* Ge39Si11S50 glass: r²SCAN+rVV10 (remark: a learned potential made the glass) density 3.22 g cm⁻³
* glassy Zr63Co22Ni15: r2SCAN (remark: a learned potential made the glass) density 7.228 g cm⁻³, mean number of nearest neighbours 12.25, average bond length 2.966 Å, ΔEf -0.131 eV per atom
* Zn3Al2S6 in C2: r2SCAN density 3.28 g cm⁻³, energy relative to the most stable decomposition products 19 meV/atom, cohesive energy 3.76 eV per atom
* hexagonal ScRhGe in P-62m: r2SCAN density 7.44 g cm⁻³, energy relative to the most stable decomposition products -64 meV/atom, cohesive energy 5.50 eV per atom, density of states at the Fermi level 0.33 per eV per atom
* 58.7Al2O3–22.2GeO2–19SiO2 glass (mol%): r²SCAN+rVV10 (remark: a learned potential made the glass) density 3.393 g cm⁻³, elastic modulus 141.428 GPa, average cation coordination number 4.590, average bond length 1.798 Å, ΔEf -2.936 eV per atom
* orthorhombic In3SbS2 in Pmn21: r²SCAN+rVV10 density 5.98 g cm⁻³
* LuAlO3 in R-3c: r2SCAN density 8.41 g cm⁻³; vs experiment: LuAlO3 (perovskite, Pnma): density = 8.3 g/cm³ (single crystal, Ce-activated)
* Sr2CaF6 in Immm: r2SCAN density 3.99 g cm⁻³, energy relative to the most stable decomposition products 12 meV/atom, cohesive energy 5.45 eV per atom
* Mn3Al5 in P4/mmm, no spin: r2SCAN density 4.89 g cm⁻³, cohesive energy 3.46 eV per atom, density of states at the Fermi level 1.63 per eV per atom
* triclinic Bi3Nb12ReO36 in P1: r2SCAN density 6.22 g cm⁻³, energy relative to the most stable decomposition products 62 meV/atom, cohesive energy 6.28 eV per atom
* 59HfO2–34ZrO2–7SiO2 glass (mol%): r²SCAN+rVV10 (remark: a learned potential made the glass) density 7.728 g cm⁻³, elastic modulus 150.874 GPa, average cation coordination number 6.305, average bond length 2.096 Å, ΔEf -3.645 eV per atom
* tetragonal CdInGaS4 in I-4: r²SCAN+rVV10 density 4.16 g cm⁻³, energy relative to the most stable decomposition products 28 meV/atom, cohesive energy 3.56 eV per atom; vs experiment: CdInGaS4 (hexagonal): density = 4.19 g/cm³ (calculated from X-ray cell)
* monoclinic Au4ZnHgGe2S8 in Pm: r2SCAN density 6.645 g cm⁻³, mean nearest-neighbour distance 2.287 Å, cell parameter a 6.608 Å, b-axis lattice constant 7.675 Å, length of lattice vector c 7.172 Å, β (conventional cell) 90.51 °
* Si27Sb8As7Se58 glass: r²SCAN+rVV10 (remark: a learned potential made the glass) density 3.73 g cm⁻³
* cubic ScNiRhGa in F-43m: r2SCAN density 8.03 g cm⁻³
* rhombohedral Co2In2Si3 in R-3m: r2SCAN density 6.32 g cm⁻³, cohesive energy 4.30 eV per atom, density of states at the Fermi level 0.31 per eV per atom
* hexagonal CaAgAs in P-62m: r2SCAN density 5.756 g cm⁻³, mean nearest-neighbour distance 2.833 Å, cell parameter a 7.208 Å, length of lattice vector c 4.286 Å, shortest Ag nearest-neighbor distance 2.753 Å; vs experiment: a = 7.204, c = 4.27 Å (diffraction)
* CaMg4Zn4P6 in P-3m1: r2SCAN density 3.51 g cm⁻³, energy relative to the most stable decomposition products 8 meV/atom, cohesive energy 3.06 eV per atom
* monoclinic AgPdNbO4 in Cc: r2SCAN density 7.12 g cm⁻³, energy relative to the most stable decomposition products 29 meV/atom, cohesive energy 5.17 eV per atom, density of states at the Fermi level 0.06 per eV per atom
* TlCoF5 in C2/c: r²SCAN+U density 5.89 g cm⁻³
* tetragonal AgHg2BSe4 in I-4: r²SCAN+rVV10 density 7.31 g cm⁻³, energy relative to the most stable decomposition products 49 meV/atom, cohesive energy 2.88 eV per atom
* orthorhombic Mg2Ni2Ta2O9 in Pbcn: r²SCAN+U density 6.93 g cm⁻³, energy relative to the most stable decomposition products 19 meV/atom
* Sr3Ni2O5 in Cmcm, no spin: r2SCAN density 5.48 g cm⁻³, cohesive energy 5.13 eV per atom
* orthorhombic LaCoPt in Imma: PBEsol density 10.75 g cm⁻³, mean nearest-neighbour distance 2.561 Å, cell parameter a 4.102 Å, b-axis lattice constant 8.118 Å, length of lattice vector c 7.294 Å, average bond length from Pt to its 3 closest atoms 2.534 Å
* YAu5 in P6/mmm: r2SCAN density 14.64 g cm⁻³, mean nearest-neighbour distance 2.834 Å, cell parameter a 5.444 Å, length of lattice vector c 4.746 Å, d_avg (Au site to first-shell neighbours) 2.805 Å
* As39Se42S19 glass: r²SCAN+rVV10 (remark: a learned potential made the glass) density 4.029 g cm⁻³, elastic modulus 15.1 GPa, mean number of nearest neighbours 2.39, average bond length 2.380 Å, ΔEf -0.0429 eV per atom
* monoclinic Mn4As3 in C2/m: r2SCAN density 6.16 g cm⁻³, energy relative to the most stable decomposition products 23 meV/atom, cohesive energy 3.49 eV per atom, density of states at the Fermi level 0.28 per eV per atom
* tetragonal Zn7Sn8BiAs16 in I-4: HSEsol density 5.68 g cm⁻³, energy relative to the most stable decomposition products 68 meV/atom
* monoclinic RbScP4O12 in C2/c: r²SCAN+rVV10 density 3.37 g cm⁻³, energy relative to the most stable decomposition products 21 meV/atom, cohesive energy 5.60 eV per atom
* orthorhombic V72AlGe23N24 in Fmm2: r2SCAN density 6.69 g cm⁻³, energy relative to the most stable decomposition products 22 meV/atom, cohesive energy 5.34 eV per atom, density of states at the Fermi level 0.61 per eV per atom
* amorphous Ni71Hf15Al14: r2SCAN (remark: a learned potential made the glass) density 9.656 g cm⁻³, ΔEf -0.351 eV per atom
* monoclinic BaYF5 in C2/c: r2SCAN density 5.09 g cm⁻³, energy relative to the most stable decomposition products 8 meV/atom, cohesive energy 5.89 eV per atom